Ionization potential
- rhenium (Re): 7.83 eV
- osmium (Os): 8.44 eV
- iridium (Ir): 8.97 eV
- platinum (Pt): 8.96 eV